Thallium (Tl) has an ionization energy of 589 kJ/mol. Lead (Pb)'s ionization energy is 716 kJ/mol. The ionization energy of bismuth (Bi) is 703 kJ/mol. The ionization energy of polonium (Po) is 812 kJ/mol.